DFT results

compound  space group  method  volume per atom [Å³/atom]  measured
pyrite lithium superoxide  -  DFT-LDA  8.5  LiO2 (Fm-3m): volume 8.59 Å³/atom (diffraction)
CaNaRb2Br5  Cmc21, No. 36  r2SCAN+rVV10  33.4  -